DFT results

PET-MAD-S 1.6+D3(BJ) (machine-learned potential) predicts that CaBeSi (F-43m) has a frequency of the lowest Γ-point optical mode (negative values denote imaginary frequencies) of 315.0 1/cm.

PET-OMat-S (machine-learned potential) predicts that Au2ZnGeTe4 (I-4) (lattice fixed to that of Ag2ZnGeTe4) has a frequency of the lowest Γ-point optical mode (negative values denote imaginary frequencies) of 19.49 1/cm.

PET-OMat-S (machine-learned potential) gives TiV2MoO6 (R3) (-1.2% (11-20) biaxial strain) a frequency of the lowest Γ-point optical mode (negative values denote imaginary frequencies) of 193.7 1/cm.

PET-OMat-S (machine-learned potential) gives VCo3Ge3Si (R3) a frequency of the lowest Γ-point optical mode (negative values denote imaginary frequencies) of 111.2 1/cm.

SevenNet-0 (machine-learned potential) gives Ba4As (Pm-3m) a frequency of the lowest Γ-point optical mode (negative values denote imaginary frequencies) of 31.42 1/cm.

PBEsol predicts that LaFeGe (I41md) (remark: not the ground state) has a frequency of the lowest Γ-point optical mode (negative values denote imaginary frequencies) of 66.46 1/cm.

r2SCAN gives Ti2WIn (P4/mmm) a frequency of the lowest Γ-point optical mode (negative values denote imaginary frequencies) of 121.4 1/cm.

r2SCAN predicts that PNO (Cc) (-1.5% (001) biaxial strain) has a frequency of the lowest Γ-point optical mode (negative values denote imaginary frequencies) of 232.1 1/cm, an isotropic average of the lattice thermal conductivity tensor at 300 K of 58.16 W/m·K and a directionally averaged lattice thermal conductivity at 300 K without isotope scattering of 58.23 W/m·K.

PET-OMAD-S (machine-learned potential) gives GaSc3N3As (P3m1) (remark: doubtful: it relaxed to a cell whose proportions differ from the given one's by over 8%) a frequency of the lowest Γ-point optical mode (negative values denote imaginary frequencies) of -31.09 1/cm.

rVV10 gives 2H-WSe2 (P63/mmc) (+1.5% biaxial strain in the (0001) plane) a frequency of the lowest Γ-point optical mode (negative values denote imaginary frequencies) of 20.80 1/cm, an isotropic average of the lattice thermal conductivity tensor at 300 K of 28.44 W/m·K, a phonon thermal conductivity κph in the plane normal to c at 300 K of 41.30 W/m·K, a phonon thermal conductivity along the c-axis at 300 K of 2.722 W/m·K and a directionally averaged lattice thermal conductivity at 300 K without isotope scattering of 30.20 W/m·K. Measurements on unstrained WSe2 (P63/mmc) find a thermal conductivity of 40 W/(m K) (in the basal plane, 295 K, time-domain thermoreflectance) and a thermal conductivity of 2.45 W/(m K) (along c, 295 K, time-domain thermoreflectance).

PET-OMat-S (machine-learned potential) gives SrMnCoP2 (I-4m2) (lattice fixed to that of SrMnIrP2) a frequency of the lowest Γ-point optical mode (negative values denote imaginary frequencies) of 93.32 1/cm.

PBEsol predicts that Sr2Zn2In2GaSn3 (C2) has a frequency of the lowest Γ-point optical mode (negative values denote imaginary frequencies) of 23.79 1/cm.

r2SCAN+D3(BJ) gives HfZrS4 (P2/m) (-3% strain applied along the [010] axis) a frequency of the lowest Γ-point optical mode (negative values denote imaginary frequencies) of 21.12 1/cm.

r2SCAN gives Ba2SrO3 (Immm) (+3% strain along [010], no Poisson relaxation) a frequency of the lowest Γ-point optical mode (negative values denote imaginary frequencies) of -55.02 1/cm, an ε∞ (isotropic average) of 3.770 and a direction-averaged n(0) of 1.942.

PBEsol gives CsNa2CuO2 (I4/mmm) a frequency of the lowest Γ-point optical mode (negative values denote imaginary frequencies) of 39.95 1/cm, an ε∞ (isotropic average) of 3.976, a direction-averaged n(0) of 1.994 and a double refraction (ne − no) of 0.016.

PBEsol predicts that Ag2CdGeS2Se2 (Fmm2) has a frequency of the lowest Γ-point optical mode (negative values denote imaginary frequencies) of 27.46 1/cm.

PBEsol gives Ga4Al2PSb5 (P3m1) a frequency of the lowest Γ-point optical mode (negative values denote imaginary frequencies) of 30.24 1/cm.

r2SCAN gives Sc3In3Ga2N8 (P2/m) (+2.4% (010) biaxial strain, out-of-plane dimension fixed) a frequency of the lowest Γ-point optical mode (negative values denote imaginary frequencies) of -93.34 1/cm, an ε∞ (isotropic average) of 8.896 and a direction-averaged n(0) of 2.982.

AM05 predicts that rubidium dibromoiodide (R-3m) has a frequency of the lowest Γ-point optical mode (negative values denote imaginary frequencies) of 26.18 1/cm.

SevenNet-l3i5 (machine-learned potential) predicts that NaNi2Ga (P63/mmc) has a frequency of the lowest Γ-point optical mode (negative values denote imaginary frequencies) of 21.86 1/cm.

r2SCAN gives NaAlSe2 (C2/c) (+1.6% biaxial strain in the (001) plane) a frequency of the lowest Γ-point optical mode (negative values denote imaginary frequencies) of 59.18 1/cm.

SevenNet-l3i5 (machine-learned potential) predicts that NbPtCu2 (P4/mmm) (remark: doubtful: it relaxed to a cell whose proportions differ from the given one's by over 8%) has a frequency of the lowest Γ-point optical mode (negative values denote imaginary frequencies) of -63.56 1/cm.

r2SCAN gives GaAl3P2As2 (Amm2) (P = 4 GPa) a frequency of the lowest Γ-point optical mode (negative values denote imaginary frequencies) of 74.44 1/cm, an isotropic average of the lattice thermal conductivity tensor at 300 K of 47.18 W/m·K and a directionally averaged lattice thermal conductivity at 300 K without isotope scattering of 48.11 W/m·K.

vdW-DF3-opt2 gives KHTe (P21/m) a frequency of the lowest Γ-point optical mode (negative values denote imaginary frequencies) of 25.10 1/cm.